crystal & symmetry & functional & result & experiment \\
\hline
InWO$_{4}$ & P2$_{1}$/c, no. 14 & r2SCAN+U & modulus of rigidity (G) 92.3 GPa; modulus of elasticity 241 GPa; Poisson ratio 0.31; volumetric mass density 8.29 g/cm3; inverse volume compressibility 205 GPa; universal anisotropy factor A$_{U}$ 1.4 & - \\
NiIrSn$_{4}$ & P4/mmm, no. 123 & r2SCAN meta-GGA & Drude plasma energy ħΩ_p 5.05 eV; rms band velocity at the Fermi level 8.48 ×10⁵ m/s; electrical resistivity times electron MFP 17.6 ×10⁻¹⁶ Ω m²; ω$_{p}$,min 4.63 eV; plasma frequency along the direction where it is highest 5.25 eV; resistivity × MFP along the best axis 16.1 ×10⁻¹⁶ Ω m² & - \\
Sc$_{2}$ZrAl$_{6}$ & P6/mmm, no. 191 & r2SCAN meta-GGA & enthalpy of formation -0.51 eV/atom & - \\
K$_{2}$CoCl$_{4}$ & P2$_{1}$/m, no. 11 & r2SCAN+U+rVV10 & average volume per atom 27.6 Å^3/atom & K2CoCl4 (P21/c): volume 28.35 Å³/atom (diffraction) \\
Ta$_{2}$W$_{2}$Ir & I4/mmm, no. 139 & r2SCAN meta-GGA & average volume per atom 16.4 Å^3/atom & - \\
ZrTi$_{6}$Mo$_{2}$ & P-3m1, no. 164 & r2SCAN+SOC & spin magnetization 0.12 T & - \\
Fe5Co3 & Immm & r2SCAN meta-GGA & saturation magnetisation μ_0M_s 2.49 T; spin polarization at E$_{F}$ -19 % & - \\
BaNb(BO3)2 & R-3 & r2SCAN meta-GGA & E$_{hull}$ 52 meV atom⁻¹; E$_{coh}$ 6.63 eV/atom; volumetric mass density 4.52 g/cm3 & - \\